{"formula": "Ni8SiGe7", "sg": "R3", "xc": "PBEsol", "density of states within about 0.4 eV of the Fermi level [states/eV per atom]": 0.464, "energy of mixing from NiSi and NiGe in the P213 structure [meV/atom]": 4.992}
{"formula": "ZrTi2Te6", "sg": "P-31m", "xc": "r2SCAN+rVV10", "bulk modulus [GPa]": 30}
{"formula": "rhombohedral perovskite LaAlO3", "case": "fluorine–strontium complex (F_O–Sr_La)", "xc": "HSE06", "binding energy (positive if they attract) (F_O(+1) + Sr_La(0) → F_O–Sr_La(+1)) [eV]": 0.14, "binding energy (positive if they attract) (F_O(+1) + Sr_La(-1) → F_O–Sr_La(0)) [eV]": 0.27}
{"formula": "Ni3AgSn3", "sg": "Cm", "xc": "AM05", "density of states within about 0.2 eV of the Fermi level [states/eV per atom]": 0.527}
{"formula": "Mn3Al2Ge", "sg": "Cmmm", "xc": "r²SCAN", "spin polarisation of the current, negative for the minority spin [%]": 0.00, "lowest plasma frequency of any direction [eV]": 3.14, "highest plasma frequency of any direction [eV]": 4.15, "resistivity times mean free path [10⁻¹⁶ Ω m²]": 16.0, "resistivity times mean free path, along the best axis [10⁻¹⁶ Ω m²]": 12.3, "resistivity times mean free path, along the worst axis [10⁻¹⁶ Ω m²]": 23.0}
{"formula": "triclinic CaSi2O5", "xc": "r²SCAN", "specific heat at 300 K [J/(g K)]": 0.731}
{"formula": "SrLaY2S4", "sg": "P2/m", "xc": "r²SCAN", "field gradient Vzz (Sr) [×10²¹ V/m²]": -1.32, "field gradient's asymmetry (Sr)": 0.48, "quadrupole coupling size (Sr) [MHz]": 9.75, "highest NQR line (Sr) [MHz]": 1.59, "field gradient Vzz (La) [×10²¹ V/m²]": -2.68, "field gradient's asymmetry (La)": 0.30}
{"formula": "SrRh3Cu2", "sg": "P6/mmm", "xc": "r²SCAN", "mean Bader charge (Sr) [e]": 1.39, "mean Bader charge (Rh) [e]": -0.46, "mean Bader charge (Cu) [e]": -0.01}
{"formula": "K2Na2BeP2", "sg": "R-3m", "xc": "r²SCAN", "density [g/cm³]": 1.68, "energy above competing phases [meV/atom]": 45, "cohesive energy [eV/atom]": 2.55}
{"formula": "BeCu2Cl4", "sg": "I-42m", "xc": "GFN1-xTB (tight binding)", "bulk modulus [GPa]": 34}
{"formula": "VCo2Pd", "sg": "R-3m", "xc": "r²SCAN", "states at the Fermi level per eV per atom of its element (V 3d)": 0.66, "states at the Fermi level per eV per atom of its element (Co 3d)": 0.54, "states at the Fermi level per eV per atom of its element (Pd 4d)": 0.27}
{"formula": "La2Zn6Ge3", "sg": "P-62m", "case": "As at infinite dilution", "xc": "r²SCAN", "remark": "it replaces Ge", "heat of solution at saturation [eV]": 0.85, "change of volume [Å³ per solute atom]": 0.8}
{"formula": "Ca2LaAu2", "sg": "P4/mbm", "xc": "r²SCAN", "mean Bader basin volume (Ca) [Å³]": 15.5, "mean Bader basin volume (La) [Å³]": 33.6, "mean Bader basin volume (Au) [Å³]": 37.6}
{"formula": "Pnma SrSnO3(010) on Amm2 KNbO3(010), fit 4", "xc": "r2SCAN+rVV10", "work of separation [J/m²]": 1.41, "shortest distance across [Å]": 1.96, "interface dipole [eV]": -1.06}
{"formula": "MgPd8Te2", "sg": "P-1", "xc": "r²SCAN", "resistivity times mean free path along worst axis [×10⁻¹⁶ Ω m²]": 26.1}
{"formula": "CuIn4SnS8", "sg": "R3m", "xc": "r²SCAN", "remark": "metallic, and in good metals electrons carry most of the heat", "bulk over shear modulus": 2.87, "longitudinal sound speed [km/s]": 4.69, "transverse sound speed [km/s]": 2.29, "mean sound speed [km/s]": 2.57, "Debye temperature [K]": 272, "minimum lattice thermal conductivity [W/(m K)]": 0.65}
{"formula": "In2TeO6", "sg": "Cmce", "xc": "HSE06", "calculated band gap [eV]": 0.84}
{"formula": "AuSn2", "sg": "R-3m", "case": "+2.25% shear strain between [11-20] and [0001]", "xc": "PET-OMat-S (machine-learned potential)", "remark": "doubtful: this method may have relaxed the cell to another structure than the given one", "lowest optical phonon at the zone centre (negative if imaginary) [cm⁻¹]": 89.01}
{"formula": "BAs(110) with a KZnF3(110) overlayer", "xc": "r2SCAN+rVV10 with HSE06 band edges", "valence offset (film less substrate) [eV]": -4.72, "conduction offset (film less substrate) [eV]": -0.100}
{"formula": "Mo3Co2N", "sg": "P4132", "xc": "r²SCAN", "magnetisation [T]": 0.47, "spin polarisation at Fermi level [%]": -53}
{"formula": "La5Ga2Sn5", "sg": "C2/m", "xc": "r²SCAN", "resistivity times mean free path along worst axis [×10⁻¹⁶ Ω m²]": 45.8}
{"formula": "NaPuWO4(SeO4)", "sg": "I-4", "xc": "HSE06", "calculated band gap [eV]": 2.93}
{"formula": "ThTi2O6", "sg": "C2/c", "xc": "r²SCAN", "formation energy [eV per atom]": -3.61, "experiment": "ThTi2O6 (C2/m): formation enthalpy = -3097 kJ/mol (298 K, oxide melt drop solution calorimetry)"}
{"formula": "Sr2MnZn3Ge4", "sg": "P-4m2", "xc": "r²SCAN", "bulk modulus [GPa]": 65}
{"formula": "Mo2GaC", "sg": "P-6m2", "case": "+0.75% shear deformation between [1-100] and [11-20]", "xc": "r²SCAN", "remark": "doubtful: the average over energy may be far from the value at the Fermi level itself, and can even change the other way", "density of states within about 0.2 eV of the Fermi level [states/eV per atom]": 0.550}
{"formula": "RhPd14Cu", "sg": "Amm2", "xc": "r²SCAN", "magnetisation [T]": 0.34, "spin polarisation at Fermi level [%]": -65}
{"formula": "D03 Fe3Al", "xc": "AM05", "magnetic moment [μB per atom]": 1.44, "experiment": "saturation moment per atom = 1.3 μB"}
{"formula": "C6H10CuN8O6", "sg": "P-1", "xc": "r2SCAN+rVV10", "elastic constant (C45) [GPa]": 5.8, "elastic constant (C46) [GPa]": -5.2, "elastic constant (C56) [GPa]": 2.0}
{"formula": "LaIrGaN", "sg": "P4/nmm", "xc": "r²SCAN", "states at Fermi level with spin-orbit coupling [per eV per atom]": 0.34}
{"formula": "S", "sg": "P21/c", "case": "biaxial ε_∥ = +1%, (010) plane", "xc": "rev-vdW-DF2", "calculated band gap [eV]": 2.03, "experiment": "unstrained S (Fddd): band gap = 2.65 eV (direct)"}
{"formula": "InGaS3", "sg": "Cmc21", "case": "-2% uniaxial deformation along [100]", "xc": "r2SCAN+D3(BJ)", "lowest optical phonon at the zone centre (negative if imaginary) [cm⁻¹]": 42.13}
{"formula": "GaSb", "sg": "Pa-3", "xc": "PBEsol", "remark": "metallic, and in good metals electrons carry most of the heat; the lattice part leaves out scattering by electrons, so may be too high", "lowest optical phonon at the zone centre (negative if imaginary) [cm⁻¹]": 46.36, "mean lattice thermal conductivity at 300 K [W/(m K)]": 5.329, "mean lattice thermal conductivity at 300 K with a single isotope of each element [W/(m K)]": 5.362, "experiment": "GaSb (cubic, F-43m): thermal conductivity = 0.33 W/(cm K) (300 K)"}